CaCdZn4 in P-6m2 / r²SCAN / root-mean-square Fermi velocity 8.74 10⁵ m/s
intermetallic ZrWAl6 in P4/mmm / SevenNet-l3i5 (machine-learned potential) / elastic constant C44 62.15 GPa / Poisson's ratio (Hill average) 0.347 / longitudinal speed of sound in a polycrystal 5.767 km/s / transverse speed of sound in a polycrystal 2.789 km/s / elastic Debye temperature 369.1 K
Heusler YPd2Pb in Fm-3m / PET-OMAD-S (machine-learned potential) / longitudinal speed of sound in a polycrystal 3.561 km/s / transverse speed of sound in a polycrystal 1.540 km/s / elastic Debye temperature 192.5 K [expt.: Debye temperature 173 K (calorimetric, low-temperature Cp/T analysis)]
Ge2Si in I41/amd, +3% biaxial strain in the (001) plane / GGA-PBE / energy relative to the unstrained cell 15.96 meV/atom / mean in-plane stress, positive in tension 3.578 GPa
SrPbSiO3(SeO3) in Cm / r²SCAN / formation energy -2.18 eV per atom
potassium sodium tungsten oxide K3NaW2O8 in P-3m1 / HSE06 / calculated least direct gap 6.46 eV
calcium cobalt oxide Ca3Co2O6 in R-3c / r²SCAN / calculated least direct gap 0.36 eV [expt.: Ca3Co2O6 (R-3c): band gap 1.55 eV (film, 100 nm, optical absorption)]
HfSiC2 in P63mc, +1.6% biaxial strain in the (0001) plane / GGA-PBE / energy relative to the unstrained cell 5.962 meV/atom / mean in-plane stress, positive in tension 4.851 GPa
TiSi in Fm-3m / r²SCAN / volume 16.5 Å³ per atom
barium nickel oxide BaNi3O6 in P-31m / r²SCAN+U / largest atomic moment 1.63 μB / magnetisation 0.00 T / lead of parallel spins over the best other order -4 meV per magnetic atom
zircon lutetium vanadate / GGA-PBEsol / static dielectric constant 11.9
potassium iron chloride K3Fe2Cl9 in C2 / r²SCAN+U+rVV10 / density 2.64 g/cm³ / energy above competing phases -4 meV/atom
lithium calcium oxide Li4CaO3 in R-3m / r²SCAN+U ΔSCF / Stokes shift of Eu²⁺ 0.29 eV / depth of Eu²⁺'s 5d level below the conduction band 0.84 eV
titanium vanadium oxide TiVO3 in R3c, transition: Néel / r²SCAN+U fit to orders, mean field / mean-field Néel temperature by the fit to orders 242 K
Li5Mn3Sb4 in P-43m / r²SCAN / density 4.21 g/cm³ / cohesive energy 2.81 eV/atom / states at Fermi level 0.195 per eV per atom
dialuminum tritelluride (Al2Te3) in Cc / r²SCAN+rVV10 / volume 31.7 Å³ per atom
calcium magnesium antimonide CaMg2Sb2 in P-3m1 / HSE06@PBE / calculated band gap 1.32 eV
2H-elemental silicon, under uniaxial strain of +0.5% in the [11-20] direction / SCC-DFTB (tight binding) / energy relative to the unstrained cell 0.255 meV/atom / uniaxial stress, positive in tension 0.800 GPa
hexagonal trilithium phosphide, +2% biaxial (0001) strain at constant perpendicular cell length / PBEsol+D3 / calculated smallest direct gap 2.037 eV
cesium beryllium gold sulfide CsBeAuS2 in Fmmm / HSEsol / calculated band gap 2.00 eV
ordered Sc0.25In0.75N in P3m1 / HSE06 / calculated band gap 1.60 eV
wolframite-type magnesium molybdate / an independent-particle absorption spectrum (r²SCAN, shifted to HSE06's gap) / birefringence at 589 nm 0.183 / refractive index at 589 nm 2.32 / calculated height of the onset of absorption above the band gap 0.02 eV [expt.: MgMoO4 (C2/m): refractive index 1.84 (powder, at 589 nm, greatest principal value, grain immersion in white light)]
intermetallic Hf12Ti9Mo4Sn15 in P-31m / LDA / density 10.39 g/cm³ / states at Fermi level 0.61 per eV per atom
intermetallic PtCu4 in R-3m / MEAM (force field) / bulk modulus 167 GPa